DFT (r2SCAN) gives Al2FeRe (#129) a formation energy of -0.2 eV/atom. PET-OMat-S (machine-learned potential) gives a neutral Te-on-Hg antisite (site 2 of 2) in Cd3Hg3Se2STe3 (Cm) (36-atom cell, from the pure elements) a formation energy of 1.3 eV. SevenNet-0 (machine-learned potential) gives zincblende aluminum arsenide (#216) (+4.5% uniaxial deformation along [001]) a volume of 24 Å³/atom. Experiment gives unstrained AlAs (F-43m) a volume of 22.67 Å³/atom (diffraction). DFT (PBEsol) predicts that GeSi3 (P-4m2) has a bulk modulus of 88 GPa. DFT (r2SCAN) gives CuBe2AlSe4 (I-4) a volume of 19 Å³/atom. DFT (r2SCAN) gives Ni3LaB2 (#191) (spin-paired calculation) a formation energy of -0.3 eV/atom. DFT (PBE) predicts that TaTi4Si3 (#140) has a volume of 16 Å³/atom. r2SCAN+rVV10 predicts that Au2MgO4 (#88) has a density of 7.29 g/cm³ and a cohesive energy of 3.75 eV/atom. DFT (r2SCAN) predicts that CsAu (cesium auride) (#62) has a volume of 40 Å³/atom. In the lab, CsAu (Pm-3m) shows a volume of 38.60 Å³/atom (293 K, diffraction). DFT (r2SCAN) gives rocksalt sodium bromide (-1% equibiaxial strain in (110)) a mean electron effective mass of 0.33 m_e. DFT (PBE) gives antifluorite potassium telluride (remark: doubtful) a hole mass (harmonic mean over directions) of 2.523 m_e. r2SCAN+rVV10 gives FeCuSr2O6 (#225) a net magnetic moment of 0.0 μB/atom. DFT (r2SCAN) predicts that PtMg (#198) has a density of 11.36 g/cm³, a cohesive energy of 4.45 eV/atom and a states at Fermi level of 0.383 per eV per atom. DFT (PBEsol) gives RhRu3 (#187) a resistivity times mean free path, ρλ (mean over directions) of 5.442 10⁻¹⁶ Ω m², a resistivity times mean free path, ρλ (in the basal plane) of 4.855 10⁻¹⁶ Ω m², a resistivity times mean free path, ρλ (along c) of 7.178 10⁻¹⁶ Ω m², a Poisson's ratio (Hill average) of 0.265, a longitudinal speed of sound in a polycrystal of 6.789 km/s and a transverse speed of sound in a polycrystal of 3.841 km/s. DFT (r2SCAN) predicts that HgNaPO4 (#63) has a net magnetic moment of 0.0 μB/atom. DFT (r2SCAN) gives Sn2TlKO3 (#8) a net magnetic moment of 0.0 μB/atom.